Computed values

[r2SCAN0] SrSiN2 [Cmce, No. 64]: calculated bandgap energy = 4.86 eV; vs expt.: SrSiN2 (P21/c): optical gap = 4.2 eV (roughly, at an unstated temperature)
[r2SCAN with HSE06 band edges] MgZn3Se4 [I-42m, No. 121], Ni_{Mg} defect: unpaired-spin count for q = +1 = 3, unpaired-spin count for q = 0 = 2, unpaired-spin count for q = -1 = 1
[DFT-HSE06] MnCr2V3(PO4)6 [P1, No. 1]: calculated bandgap energy = 1.60 eV
[DFT-PBEsol] Ta2Ti2VN5 [P-6m2, No. 187]: C33 = 830.3 GPa, C44 = 175.7 GPa, isotropic Poisson ratio (VRH) = 0.230, longitudinal acoustic velocity (polycrystalline average) = 7.808 km s⁻¹, transverse acoustic velocity vT in polycrystalline form = 4.621 km s⁻¹, Debye temperature ΘD from the average sound velocity = 712.8 K
[DFT-r2SCAN] TaMo3 [Fm-3m, No. 225]: density = 12.07 g/cm³, energy relative to the most stable decomposition products = 19 meV atom⁻¹, cohesive energy per atom = 6.33 eV per atom, total DOS at the Fermi energy = 0.50 per eV per atom
[r2SCAN+rVV10] P4/nmm SnO(001) on a Cmme Pb2OClF(010) substrate: work of separation (WoS) = 0.21 J/m^2, minimum distance across the interface d_min = 3.12 Å, interface dipole barrier = -0.06 eV
[DFT-r2SCAN] HfZn [R-3m, No. 166]: magnetic moment per atom = 0.00 Bohr magnetons per atom
[r2SCAN+rVV10] CuSe2O5 [C2/c, No. 15]: separation of the two highest valence bands in the VBM spin channel = 0.00 eV